Calculated properties

PBE gives Ti2TaAl (space group Fm-3m) an atomic volume of 16.9 Å³/atom.
r²SCAN+rVV10 predicts that BaMgTe2 (space group Pnma) has a D_calc of 4.77 g/cm^3, a signed distance to the hull of all other phases (positive above) of 29 meV per atom and a cohesive energy of 3.81 eV per atom.
r²SCAN+rVV10 gives zirconium substituting for bismuth (site 2 of 2) in a sheet of Bi2InSbS2Te4 (1 in every 4 substituted) (remark: doubtful) a valence band maximum below the vacuum level of 4.98 eV.
PBEsol gives ordered W0.6Mo0.4 (space group I4/mmm) a mean density of states in a window of roughly ±0.2 eV centred on EF of 0.507 states/eV per atom, a Drude plasma energy ħω_p averaged over directions of 7.822 eV, an in-plane Drude plasma frequency of 7.895 eV, a c-axis Drude plasma frequency of 7.675 eV, a directionally averaged resistivity–mean free path product of 7.352 10⁻¹⁶ Ω m² and a basal-plane resistivity scaling figure of merit (ρ0λ) of 7.263 10⁻¹⁶ Ω m².
r²SCAN gives Ba2WO3F4 (space group Cc) a net spin moment of 0.00 Bohr magnetons per atom.
the Bethe-Salpeter equation (on r²SCAN's bands) gives Li6Mg5In4Cl20 (space group C2/m) a lowest singlet exciton binding energy from the Bethe–Salpeter equation of 0.735 eV, a splitting between the lowest singlet and the lowest bright exciton of 0.000 meV, an energy of the first non-dark singlet exciton relative to the lowest singlet of 0.000 meV, a total oscillator strength per unit volume of the lowest-energy bright exciton of 2.04 per nm³, a f_osc (first bright exciton, optimal polarization) of 6.1 per nm³ and a singlet–triplet energy gap ΔEST of 743.9 meV.
PBEsol predicts that TiNiGeSi (space group Pmn21) has a formation energy from the elements of -0.49 eV per atom.
r²SCAN+D4 predicts that the (11-20) surface of In2GaAs2Sb (space group P3m1) (thickness t = 4.3 Å) has a surface electron affinity of 3.61 eV.
HSE06 gives Cr2MoO6 (space group P42/mnm) a calculated energy band gap of 2.22 eV.
PET-OMAD-S (machine-learned potential) predicts that Ti2NbAl5 (space group P4/mmm) has a min. optical phonon freq. at Γ (imag. as negative) of 149.9 cm⁻¹.
r²SCAN+D4 predicts that ordered Ga2Ge0.5Si0.5S2 (space group R3m) has a signed distance to the hull of all other phases (positive above) of 30 meV per atom.
a fit to the RPA's screening (on r²SCAN's bands) predicts that LiGeBr3 (space group Pnma) has a reciprocal screening length of 1.19 Å⁻¹.
r²SCAN predicts that scandium monogermanide (space group Cmcm) has a net spin moment of 0.00 Bohr magnetons per atom.
PBE+D3(BJ) gives an atomically thin sheet of BiSbSeTe2 (space group P2/m) (2-layer slab) a cleaving energy of 0.44 J m⁻².
r²SCAN+rVV10, averaged at 300 K gives RbTl4Br5 (space group P4/mmm) a ⟨mh*⟩ of 1.03 m₀.
r²SCAN+U gives ferric vanadate (space group I-4) a largest local moment of 3.78 μ_B, a saturation magnetic polarisation Js of 0.00 T and a FM stabilisation energy against the most favourable competing order of -19.4 meV per magnetic atom. In the lab, FeVO4 (P-1) shows an ordered moment of 4.51 μB (for Fe, the largest of three sites, along the ellipse's major axis, at 2 K, by neutron diffraction).
PBE predicts that hcp yttrium ((11-20) in-plane biaxial strain of +1.5%) has a mean density of states in a window of roughly ±0.2 eV centred on EF of 2.035 states/eV per atom, a mean Fermi speed of 2.516 10⁵ m/s, a strain energy of 4.474 meV per atom and an average in-plane stress (tensile positive) of 1.236 GPa.
PBEsol+D3(BJ) predicts that the (110) surface of orthorhombic tridymite (silica) (space group C2221) (thickness t = 13.1 Å) has a surface electron affinity of 4.76 eV. As measured, SiO2 (phase not stated) has a surface electron affinity of 0.9 eV.
r²SCAN gives Ti2O3F2 (space group Cmmm) (remark: without LO-TO splitting) an ω_max(Γ) of 796 cm⁻¹.
r²SCAN+rVV10 predicts that EuBiO3 (space group P4/nmm) has a D_calc of 8.51 g/cm^3, a signed distance to the hull of all other phases (positive above) of 38 meV per atom, a cohesive energy of 4.96 eV per atom and an electronic DOS g(EF) of 0.10 per eV per atom.
HSE06 gives chalcopyrite copper gallium sulfide a calculated energy band gap of 2.20 eV. In experiments on it, the band gap is 2.43 eV (chalcopyrite, 300 K).
PBEsol predicts that YNi (space group Cmcm) has a square-wire resistivity ρ (w = 8 nm, T = 300 K) of 22.1 μΩ cm.
LDA predicts that an atomically thin sheet of FeNbSe4 (space group Cm) (3-layer slab) (remark: doubtful: it includes the strain energy of another functional's geometry) has a cleaving energy of 0.22 J m⁻².
LDA gives an atomically thin sheet of lead selenide (bilayer, one layer rotated by 180°, Pb at the hollow site) (remark: doubtful) a valence band maximum below the vacuum level of 6.06 eV.